Lattice thermal conductivity at 300 K, by material and method

Si (Ia-3)
- calculated, PET-OMat-S (machine-learned potential): 27.34 W/(m K)
- calculated, PBEsol: 14.49 W/(m K)
- calculated, r2SCAN: 36.23 W/(m K)
- measured: 20 W/(m K) (thermal conductivity, polycrystal, 300 K, measured total)

half-Heusler TiCoSb
- calculated, PET-OMat-S+D3(BJ) (machine-learned potential): 26.6 W/(m K)
- calculated, PBEsol: 24.55 W/(m K)
- calculated, r2SCAN: 24.72 W/(m K)
- measured: 25 W/(m K) (thermal conductivity, 300 K)
- measured: 19 W/(m K) (thermal conductivity, polycrystal, 295 K)
- measured: 24 W/(m K) (thermal conductivity, polycrystal, 300 K, measured total)

Ni2B (I4/mcm)
- calculated, r2SCAN: 15 W/(m K)
- measured: 54.8 W/(m K) (thermal conductivity)
- measured: 0.55 W/(cm K), or 55 W/(m K) (thermal conductivity, 290 K)

galena (PbS) (Fm-3m)
- calculated, PBEsol: 2.056 W/(m K)
- measured: 3 W/(m K) (thermal conductivity, 300 K, less the electrons' part, quoted experimental lattice conductivity)
- measured: 2.3 W/(m K) (thermal conductivity, galena)
- measured: 0.024 W/(cm K), or 2.4 W/(m K) (thermal conductivity, 300 K, lattice part)

wollastonite-1A (CaSiO3)
- calculated, r2SCAN: 4.6 W/(m K)
- calculated, Boltzmann equation in r2SCAN: 4.62 W/(m K)
- measured: 2.5 W/(m K) (thermal conductivity, wollastonite)
- measured: 4.03 W/(m K) (thermal conductivity, wollastonite, polycrystal, 298 K, average over crystal orientations)
- measured: 2.6 W/(m K) (thermal conductivity, wollastonite, ceramic)
- measured: 4.04 W/(m K) (thermal conductivity, wollastonite, 298 K)

barite (BaSO4)
- calculated, Boltzmann equation in r2SCAN: 0.8 W/(m K)
- measured: 1.33 W/(m K) (thermal conductivity, barite, polycrystal, 298 K)
- measured: 1.31 W/(m K) (thermal conductivity, barite, 293 K)
- measured: 1.72 W/(m K) (thermal conductivity, barite, single crystal, 273 K, crystal orientation unknown)

InGeTe3 (R-3)
- calculated, r2SCAN+rVV10: 1.7 W/(m K)
- calculated, Boltzmann equation in r2SCAN+rVV10: 1.75 W/(m K)
- measured: 1.083 W/(m K) (thermal conductivity, polycrystal, 300 K, less the electrons' part, total conductivity less the Wiedemann-Franz electronic part)
- measured: 0.78 W/(m K) (thermal conductivity, polycrystal, 295 K, laser flash with Dulong-Petit heat capacity)
- measured: 0.75 W/(m K) (thermal conductivity, polycrystal, 95% dense, 295 K, laser flash)

marcasite-type RuAs2 (Pnnm)
- calculated, PET-MAD-S 1.6 (machine-learned potential): 32.3 W/(m K)
- calculated, r2SCAN: 34.37 W/(m K)
- calculated, PBEsol: 35.72 W/(m K)
- measured: 16 W/(m K) (thermal conductivity, polycrystal, 295 K, laser flash)

rhombohedral Bi2Te3 (R-3m)
- calculated, PET-OMAD-S+D3(BJ) (machine-learned potential): 2.865 W/(m K)
- calculated, rVV10: 1.446 W/(m K)
- calculated, Boltzmann equation in PET-MAD (on a structure that the potential relaxed and DFT didn't), by the Boltzmann equation in a learned potential: 1.5 W/(m K)
- measured: 0.016 W/(cm K), or 1.6 W/(m K) (thermal conductivity)

Gd3GaO6 (Cmc21)
- calculated, r2SCAN: 5 W/(m K)
- measured: 3.2 W/(m K) (thermal conductivity, polycrystal, 98% dense, 295 K, laser flash)

hafnon (HfSiO4)
- calculated, PBEsol: 19.47 W/(m K)
- calculated, Slack's formula on r2SCAN's elastic constants: 14.5 W/(m K)
- calculated, Boltzmann equation in PBEsol: 19.47 W/(m K)
- measured: 13.3 W/(m K) (thermal conductivity, polycrystal, 97.6% dense, 303 K, laser flash and hot disk)
- measured: 11 W/(m K) (thermal conductivity, polycrystal, 295 K)

skutterudite IrSb3
- calculated, r2SCAN: 17.32 W/(m K)
- calculated, PET-MAD-S 1.6 (machine-learned potential): 13.07 W/(m K)
- calculated, PBEsol: 17.51 W/(m K)
- measured: 16 W/(m K) (thermal conductivity, skutterudite, 298 K, lattice part)

AlTaO4 (C2/m)
- calculated, Boltzmann equation in the hybrid HSE06, by the Boltzmann equation in HSE06: 17.63 W/(m K)
- calculated, PBEsol: 16.48 W/(m K)
- calculated, r2SCAN: 17.37 W/(m K)
- measured: 3.9 W/(m K) (thermal conductivity, polycrystal, 94.5% dense, 298 K, laser flash with DSC heat capacity)

Cu2CoSnS4 (I-42m)
- calculated, r2SCAN: 10 W/(m K)
- measured: 4.2 W/(m K) (thermal conductivity, polycrystal, 97% dense, 298 K, laser flash with Dulong-Petit heat capacity)

perovskite KMgF3 (Pm-3m)
- calculated, PET-OMAD-S (machine-learned potential): 5.67 W/(m K)
- calculated, PBEsol: 6.033 W/(m K)
- calculated, r2SCAN: 7.4 W/(m K)
- measured: 10 W/(m K) (thermal conductivity, 295 K)